crystal, symmetry, case, experiment, functional, remark, result
cubic perovskite BaMoO3, #221, -, -, DFT (r2SCAN), -, width of the clear window above the lowest plasmon 1.26 eV; width of the hyperbolic range of photon energy 0.79 eV; chroma C* 74; lightness L* 75; redness a* -3; yellowness b* 74
BaGaSn, #194, -, -, DFT (PBEsol), -, formation energy -0.57 eV/atom
ZrNbGe, #129, -, -, DFT (r2SCAN), -, volume 18.7 Å³/atom
NdPmN2, #166, -, -, hybrid DFT (HSE06), 4f levels left out, calculated least direct gap 0.67 eV
α-titanium, -, -, -, DFT (r2SCAN), -, "resistivity times mean free path, ρλ (in the basal plane) 12.93 10⁻¹⁶ Ω m²; resistivity times mean free path, ρλ (along c) 10.45 10⁻¹⁶ Ω m²"
lead selenide, #63, "2D sheet, 4 ML", -, DFT (LDA), -, cleavage energy 0.40 J/m2
RuIrAgCu, #156, -, -, DFT (r2SCAN), -, bulk modulus 205 GPa
cementite-type Pd3P, -, -, -, DFT (r2SCAN), -, "spin polarisation of the current, negative for the minority spin 0.0 %; lowest plasma frequency of any direction 3.61 eV; highest plasma frequency of any direction 3.89 eV; resistivity times mean free path 18.1 10⁻¹⁶ Ω m²; resistivity times mean free path, along the best axis 17.3 10⁻¹⁶ Ω m²; resistivity times mean free path, along the worst axis 19.9 10⁻¹⁶ Ω m²"
rock-salt dysprosium arsenide, -, -, -, DFT (PBEsol), -, rise of pressure for each kelvin at fixed volume and 300 K by PBEsol 2.44 MPa/K
NaRh3Ga2, P6/mmm, -, -, DFT (r2SCAN), -, formation energy -0.33 eV/atom
TlCu2Se2, I4/mmm, -, "formation enthalpy = -118.6 kJ/mol (298 K, EMF of cells with a Cu+ solid electrolyte)", DFT (LDA), -, formation energy -0.22 eV/atom
dinickel silicide, #139, -, "Ni2Si (anti-PbCl2 type, low-temperature form, Pnma): formation enthalpy = -132 kJ/mol, or -0.455 eV/atom (298 K)", DFT (LDA), -, formation energy -0.46 eV/atom
Cs2SnF4, #42, -, -, DFT (r2SCAN), -, net magnetic moment 0.00 μB/atom
Nb2AlC MAX phase, #194, -, -, DFT (PBEsol), -, volume 14.3 Å³/atom
monazite-type calcium sulfate, #14, -, -, DD-RSH-CAM, -, calculated excess of the least direct gap over the band gap by DD-RSH-CAM 0.00 eV
β-zirconium, #229, -, "a = 3.62 Å (β, bcc), density = 6.44 g/cm³ (β, bcc, high-temperature phase)", DFT (PBEsol), -, lattice constant a 3.521 Å; density 6.943 g/cm³; mean distance to the nearest neighbour 3.049 Å; mean distance from Zr to its 8 nearest neighbours 3.049 Å
C3SeCl, Pma2, -, -, hybrid DFT (HSE06), -, calculated band gap 2.51 eV
Be4TiN4, #186, -, -, DFT (PBE), -, density 3.31 g/cm³; cohesive energy 5.69 eV/atom
RbBe2PS, #107, "gap: G0W0, wavelength: 589, thickness: 500", -, "an independent-particle absorption spectrum (r²SCAN, shifted to G0W0's gap)", -, calculated height of the onset of absorption above the band gap 0.82 eV; refractive index at 589 nm 2.28; birefringence at 589 nm 0.094
TiGeSiO6, #24, -, -, hybrid DFT (HSE06), -, volume 13.4 Å³/atom
L10 AuCu, P4/mmm, +0.5% biaxial strain in the (001) plane, -, PET-OMat-S (machine-learned potential), without LO-TO splitting, highest zone-center phonon frequency 187 cm-1
NpTi2O6, #12, -, -, DFT (r2SCAN), -, density 6.37 g/cm³
ThCoIn, #62, without spin polarization, -, DFT (r2SCAN), -, formation energy -0.26 eV/atom
Hg3Sb2OF6, #5, -, -, "r²SCAN with independent particles and HSE06's gap, where absorption reaches 1 per μm", "by direct transitions alone, 0.04 eV above the indirect gap", photon energy at which absorption reaches 1 per μm 3.08 eV
CsNaS, #129, -, -, r²SCAN+rVV10, -, net magnetic moment 0.00 μB/atom
MnGeN2, I-42d, -, "MnGeN2 (MgGeN2 type, orthorhombic, Pna21): density = 5.388 g/cm³ (calculated from unit cell)", DFT (r2SCAN), -, density 5.51 g/cm³; energy above competing phases -44 meV/atom; cohesive energy 4.58 eV/atom
"SiC (polytype 4H, dopant Al, dopant concentration 10^20.4/cm³, growth temp. 2100 °C, anion share 0.8)", -, -, -, HSE06 defect energies in mass action, -, log10 of the holes per cm³ 19.54; log10 of the solubility per cm³ 20.16; supersaturation 0.218 eV
Sn3S2Se3Te, #8, "2D sheet, 1-layer slab", -, optB88-vdW, -, cleavage energy 0.35 J/m2
Ba15SrTi16O48, #8, -, -, r²SCAN+rVV10, -, net magnetic moment 0.00 μB/atom
Na2CoO3, Cmcm, -, -, DFT (r2SCAN), -, calculated least direct gap 0.74 eV
r-BS, R-3m, (0001) surface, -, DFT (r2SCAN), -, surface ionization energy 5.78 eV
In2PAs, #115, "biaxial ε∥ = +3%, (001) plane", -, GFN1-xTB (tight binding), -, lowest optical phonon at the zone centre (negative if imaginary) 40.35 cm⁻¹